When MoSbO5 (P21/c) is calculated with r2SCAN+U, the ⟨V_Bader⟩(Mo) is 10.3 Å³, the ⟨V_Bader⟩(Sb) is 8.8 Å³ and the ⟨V_Bader⟩(O) is 13.7 Å³.
When tetragonal TiNbF6 (I4/mmm) is calculated with r2SCAN+U, the bulk-to-shear modulus ratio is 2.87, the longitudinal speed of sound is 6.58 km s⁻¹, the transverse wave speed c_T is 3.21 km s⁻¹, the Debye velocity is 3.61 km s⁻¹, the θ_D is 421 K and the minimal lattice thermal conductivity (k_min) is 1.1 W m-1 K-1.
When La2Pt4Ga3Sb (P-4m2) is calculated with r2SCAN, the Sb NQCC (absolute value) is 154 MHz and the position of the highest-frequency peak in the antimony NQR spectrum is 46.3 MHz.
When B1 NbC (+1.5% [111] uniaxial strain) is calculated with BEEF-vdW, the calculated energy band gap is 0.00 eV. Measurements on unstrained NbC (Fm-3m) find a band gap of 0 eV (a metal, no gap).
We ran r2SCAN on the 119Sn Mössbauer spectrum of orthorhombic BaCo2Sn8 (Cccm) and found that its average Mössbauer isomer shift (IS) referenced to CaSnO3 or SnO2 is 2.28 mm/s.
We ran HSE06 on TlScSe4 (P4/nbm) and found that its calculated energy band gap is 0.77 eV.
When CsO3Cl (P21/m) is calculated with PBE0-1/3, the calculated smallest direct gap is 9.024 eV.
We ran r2SCAN on Pt2Pd5Al (Pbam) and found that its N(E) within ~0.4 eV of E_F is 0.985 states/eV per atom.
We ran r2SCAN+rVV10 on the (001) surface of monoclinic Cd2Sn2As3P (C2) (terminated by a half layer of As, with Cd beneath, from the bulk band edges) and found that its surface ionization potential (IP) is 4.75 eV.
We ran r2SCAN+U on tetragonal LiMnVF6 (P4_2nm) and found that its energy above the ground-state hull is 8 meV/atom and its ρ is 3.59 g/cm^3. When LiMnVF6 (trigonal, LiMnGaF6 type, P321) is measured, the density is 3.705 g/cm³ (X-ray density).
We ran r2SCAN+rVV10 on Pt(001) on Ga2O3(100) (β-gallia structure) (remark: this method failed a lab check: a work of adhesion's change between two substrates) and found that its work of separation is 0.96 J m-2, its W_adh (upper limit 2 × metal surface energy) is 0.96 J m-2 and its contact angle is 128 degrees.
We ran r2SCAN + SOC on orthorhombic Li2Mg3F8 (Cmce) and found that its valence-band spin-splitting energy is 0.00 meV, its VB spin-splitting coefficient α is 0.00 eV Å, its CB spin splitting is 0.00 meV and its spin-splitting parameter α of the conduction band is 0.00 eV Å.
When rhombohedral Mg2Zn3Se2Te3 (R3m) is calculated with LDA, the electron effective mass is 0.13 m_e.
When triclinic Rb3KThSe4 (P1) is calculated with SevenNet-0 (machine-learned potential), the cell volume per atom is 40.3 Å^3/atom.
We ran r2SCAN+rVV10 on K2TiAt6 (Fm-3m) and found that its minimum titanium–astatine bond distance d_min is 2.85 Å and its minimum potassium–astatine bond distance d_min is 4.07 Å.
When the (01-11) surface of FeVTe2 (P-3m1) is calculated with r2SCAN, the surface energy per unit area is 0.36 J m-2.
When rhombohedral Ni(OH)F (R3m) is calculated with r2SCAN+U+rVV10, the formation energy per atom is -1.61 eV/atom.
We ran r2SCAN+U+rVV10 shifted to the HSE06 gap on rhombohedral KTlV2Br8 (R-3) and found that its static index of refraction (electronic only) is 1.86, its ε_inf is 3.48, its optical constant n at 589 nm is 1.93, its birefringence in the long-wavelength limit is 0.015, its Δn at 589 nm is 0.014 and its V_d is 16.
When rhombohedral In4AlAs3Sb2 (R3m) (under biaxial strain of +0.75% in the (0001) plane) is calculated with PBEsol, the wavenumber of the lowest-lying optical phonon at the Brillouin zone centre (negative if imaginary) is 26.97 cm-1.
When rhombohedral Fe5Co3 (R-3m) is calculated with r2SCAN, the calculated energy band gap is 0.00 eV.
We ran HSE06+D3 on SeOF2 (P21/m) (at 2 GPa) (remark: without LO-TO splitting) and found that its maximum zone-center phonon frequency (no LO-TO splitting) is 1050 cm-1.
When a film of R-3m Tl2O(0001) on P-3m1 HfS2(0001) is calculated with r2SCAN+rVV10 with HSE06 band edges, the VBM of Tl2O relative to HfS2 is 1.19 eV and the CBM of Tl2O relative to HfS2 is 0.30 eV.
When cubic EuO (Fm-3m) is calculated with HSE06, the aggregate shear modulus is 61.8 GPa, the polycrystalline Young's modulus E is 152 GPa, the Poisson coefficient ν in the isotropic approximation is 0.227, the C11 is 186 GPa, the C12 is 45.7 GPa and the C13 is 45.7 GPa. Experimentally, EuO (Fm-3m) has a C11 of 190 GPa (ultrasonic velocity) and a C12 of 42.5 GPa (single crystal, 78 K, ultrasonic velocities).
When orthorhombic YO2 (Amm2) is calculated with HSE06+BSE, the binding energy E_b of the lowest-energy direct exciton is 1.788 eV, the lowest dipole-allowed exciton energy is 3.588 eV and the BSE refractive index at 589 nm is 2.000.
When monoclinic MgAg4Al3 (C2/m) is calculated with r2SCAN, the width of the hyperbolic region is 0.00 eV and the average interband contribution to Im(ε) in the 800–2500 nm range is 43.
When orthorhombic SrAgGa2Si (Imm2) is calculated with r2SCAN, the interband ε_2 at 3 eV is 17 and the interband ε_2 at 5 eV is 5.9.
We ran r2SCAN+rVV10 on monoclinic Pt2Bi3Sb (P2_1) and found that its formation energy per atom is -0.33 eV/atom.
When tetragonal La2Au4Zn3Ge (P-4m2) is calculated with r2SCAN (remark: metallic, and in good metals electrons carry most of the heat), the bulk-to-shear modulus ratio is 4.95, the longitudinal speed of sound is 3.40 km s⁻¹, the transverse wave speed c_T is 1.36 km s⁻¹, the Debye velocity is 1.54 km s⁻¹, the θ_D is 166 K and the minimal lattice thermal conductivity (k_min) is 0.45 W m-1 K-1.
When orthorhombic Sc4B3C4 (Cmmm) is calculated with r2SCAN, the optical reflectivity R at 450 nm is 30 %, the optical reflectivity R at 550 nm is 32 %, the optical reflectivity R at 633 nm is 33 % and the optical reflectivity R at 650 nm is 33 %.
We ran r2SCAN on monoclinic LaNbO4 (P2/c) and found that its K_0 is 144 GPa. When LaNbO4 (C2/c) is measured, the bulk modulus is 111 GPa.
We ran r2SCAN on trigonal Sc3Rh4Ga2 (P-3m1) and found that its absorption cross section per unit volume of a small sphere in water from 400 to 700 nm is 13 μm²/μm³ and its absorption cross section per unit volume of a small sphere in water from 700 to 1350 nm is 4.6 μm²/μm³.
We ran PBEsol on tetragonal In2BiP (P-4m2) and found that its max. Γ phonon freq. (computed cell) is 271.4 cm-1 and its ΔE_mix vs. F-43m InP and F-43m InBi is 77.55 meV/atom.